Measured properties

| composition | unit cell volume [Å³], measured |
|---|---|
| CsYTe3O8 (R-3, hexagonal axes, 78 atoms per cell, 298 K, diffraction) | 1363 |
| CsH5O3 (Pca21, 72 atoms per cell, diffraction) | 814.7 |
| N (β, P63/mmc, 4 atoms per cell, below -210.00 °C) | 93.81 |
| HgSe (zinc blende, F-43m, 8 atoms per cell) | 224.1 |
| Na3AlH6 (P21/c, 20 atoms per cell, diffraction) | 229.6 |
| Gd3Cu4Sn4 (Immm, 22 atoms per cell, powder diffraction) | 457.7 |
| H3C5S2N2 (P21, 24 atoms per cell, 296 K, diffraction) | 298.3 |
| Sc3RuC4 (Immm, 16 atoms per cell, 293 K, diffraction) | 184.1 |